DFT results

compound  symmetry  system  theory  remark  result  measured
CsNbB2O6  Pmn21  -  r2SCAN  -  E_f -2.71 eV per atom  -
VMo₃  Fm3̄m  -  r2SCAN  -  volume per atom 15.0 Å^3/atom  -
Al2Se3  Cc  As on Se's site, site 4a at 0.36 0.41 0.12, in the growth that favours it most  r2SCAN with HSE06 band edges  further charges may be stable  charge-state +2 formation energy (E_F at the VB maximum) 1.56 eV; charge-state +1 formation energy (E_F at the VB maximum) 1.30 eV; charge-state 0 formation energy (E_F at the VB maximum) 0.97 eV; charge-state -1 formation energy (E_F at the VB maximum) 1.90 eV  -
Nb5Bi  Cmmm  (110) surface, ending in half a plane of Bi over Nb  r2SCAN  -  E_surf 1.70 J/m2  -
Ru2Al3  I4/mmm  Pt substituting for Al (next to 6 Al and 8 Ru), 3.7% Pt  r2SCAN  -  a-axis length 3.084 Å; c lattice constant 14.28 Å; mean distance between the dopant and its 14 nearest neighbours 2.799 Å; lattice volume change on a per-atom basis 0.482 %  -
Ca₂Fe₃O₈  P1̄  -  HSE06  -  calculated band gap 2.11 eV  -
LaOF(101) with a ZrTe(101̄1) overlayer  -  -  r2SCAN+rVV10  this method failed a lab check: work of separation  separation work 1.20 J/m2  -
InP(100) contacted by Rh₂Si  -  -  r2SCAN with HSE06 band edges  this method failed a lab check: a barrier's change between two contacts on one III–V crystal; this method failed a lab check: a barrier's change between two nitrides or other such compounds on Si or Ge  barrier height Φ_Bn 0.437 eV; barrier height Φ_Bp 0.899 eV  -
BiZnO₃  R3  -  HSE06 with spin–orbit coupling  -  thermopower of the undoped material at 900 K assuming DOS-proportional scattering -799 uV/K  -
Ca₃CuZn₈  R3m  -  r2SCAN  -  average Bader volume per Ca atom 13.9 Å^3; average Bader volume per Cu atom 19.4 Å^3; average Bader volume per Zn atom 19.4 Å^3  -
YPd₆Al  P4/mmm  neutral hydrogen in an interstitial position (Hᵢ), pure-element reservoirs, 32-atom supercell  PBEsol  -  energy of formation -0.58 eV  -
Ta₄W  I4/m  (100) facet, film 10.9 angstroms in thickness  PBEsol  -  density of states within about 0.2 eV of the Fermi energy 1.029 states/eV per atom  -
ZnSiTeO₆  P3̄1c  T = 300 K  r2SCAN  -  median free path ℓ of the phonons that carry heat 28 nm; v_median of heat-carrying phonons 3.8 km s⁻¹; median phonon lifetime (heat-carrying modes) 7.8 ps  -
BaLaFeHfO₆  I4̄  -  HSE06+BSE  not the ground state; doubtful  binding energy of the first direct exciton 0.659 eV; photon energy of the first optically allowed exciton resonance 3.565 eV; onset of the high-absorption region (α ≥ 10/μm) 3.650 eV; reflectivity R(λ = 589 nm) 13.63 %; index of refraction at 589 nm 2.171  -
RbMgAsCl₆  P312  -  r2SCAN+rVV10  -  energy above the hull (EAH) 60 meV atom⁻¹; crystal binding energy relative to isolated atoms 3.13 eV per atom; ρ 2.52 g/cm^3  -
Ni₁₂SnSb₃  P4/mmm  -  r2SCAN  -  partial DOS of Ni 3d states at E_F per eV and Ni atom 0.80; partial DOS of Sn 5s states at E_F per eV and Sn atom 0.015; partial DOS of Sn 5p states at E_F per eV and Sn atom 0.27; partial DOS of Sb 5s states at E_F per eV and Sb atom 0.017; partial DOS of Sb 5p states at E_F per eV and Sb atom 0.54  -
ordered ZnI₁.₅Br₀.₅  Pmm2  -  r2SCAN+rVV10 shifted to the HSE06 gap  -  absorption threshold for vertical transitions at α = 1 μm⁻¹ 3.53 eV; calculated absorption onset relative to the band gap 0.23 eV; absorption threshold for vertical transitions at α = 10 μm⁻¹ 4.64 eV; α at 589 nm (direct transitions only) 0.00 per μm; photovoltaic efficiency limit of a 0.5 μm film from direct optical transitions 1.2 %  -
K₂GeSe₃  P1̄  -  r2SCAN+rVV10  -  u_rms(Se) along a at 298 K 0.162 Å; b-axis RMS displacement of Se at 298 K 0.162 Å; square root of the c-axis mean-square displacement (MSD) of Se at 298 K 0.158 Å  -
diiodine hexaoxide  P1̄  -  r2SCAN+rVV10  -  bulk modulus divided by modulus of rigidity 2.19; longitudinal acoustic velocity 3.81 km s⁻¹; transverse wave speed c_T 2.03 km s⁻¹; Debye-averaged speed of sound 2.27 km s⁻¹; Θ_D 284 K; glass limit of κ_lat 0.78 W m-1 K-1  -
NaK₃ZrSe₄  P4̄3m  -  HLE16  -  ε_∞ (isotropic average) 2.306; n_∞ (orientational average) 1.519; birefringence Δn (n_e − n_o) 0.000  -
LaFe₉Si₄  I4/mcm  -  r2SCAN  -  calculated band gap 0.00 eV  -
Sr₂Pd₃InSn₄  P4̄m2  -  r2SCAN  -  zz component of the Sr electric-field-gradient tensor in its principal axis system 2.88 ×10²¹ V/m²; Sr-site field-gradient asymmetry parameter 0.46; magnitude of C_Q(Sr) 21.3 MHz; frequency of the uppermost Sr NQR line 3.48 MHz; zz component of the In electric-field-gradient tensor in its principal axis system -5.63 ×10²¹ V/m²; In-site field-gradient asymmetry parameter 0.00  -
Ca2In  Pnma  -  r2SCAN  -  volume per atom 32.1 Å^3/atom  volume = 32.53 Å³/atom (diffraction)
TiFePd₆  P4/mmm  -  r2SCAN+rVV10  -  E_f -0.42 eV per atom  -
Y₂Cu₂Sn  Immm  -  r2SCAN  -  partial DOS of Y 4d states at E_F per eV and Y atom 1.05; partial DOS of Cu 3d states at E_F per eV and Cu atom 0.082; partial DOS of Sn 5s states at E_F per eV and Sn atom 0.028; partial DOS of Sn 5p states at E_F per eV and Sn atom 0.30  -
NbPO5  P4/nmm  -0.8% biaxial strain in the (100) plane  HSE06  -  lowest zone-center optical phonon frequency (negative if imaginary) 24.74 cm⁻¹  -
CuGaO₂(011̄2) with a FeCo(110) overlayer  -  -  r2SCAN+rVV10  this method failed a lab check: work of separation  separation work 1.74 J/m2  -
Cs₂SeBr₂Cl₄  I4/mmm  -  r2SCAN+rVV10  -  zz component of the Cs electric-field-gradient tensor in its principal axis system 1.08 ×10²¹ V/m²; Cs-site field-gradient asymmetry parameter 0.00; magnitude of C_Q(Cs) 0.090 MHz; frequency of the uppermost Cs NQR line 0.019 MHz; zz component of the Se electric-field-gradient tensor in its principal axis system -8.65 ×10²¹ V/m²; Se-site field-gradient asymmetry parameter 0.00  -
ZrVMo₁₄  Cmmm  -  r2SCAN  -  density of states at the Fermi level 0.52 per eV per atom  -
NiRhZnIn  F4̄3m  -  r2SCAN  -  colour parameter L* 77; a* coordinate in CIELAB color space 0.00; yellowness (b*) 4; chroma in the CIE L*a*b* colour space 4  -
K₄CdNp₃O₁₂  Im3̄m  -  r2SCAN  -  total magnetic moment per atom 0.00 μ_B/atom  -
ordered GeTe₀.₅Se₀.₅  Pm  T = 300 K  r2SCAN+rVV10  -  median group velocity of heat-carrying phonons along the direction of lowest thermal conductivity 0.94 km s⁻¹; median lifetime of phonons carrying heat along the worst-conducting direction 4.8 ps  -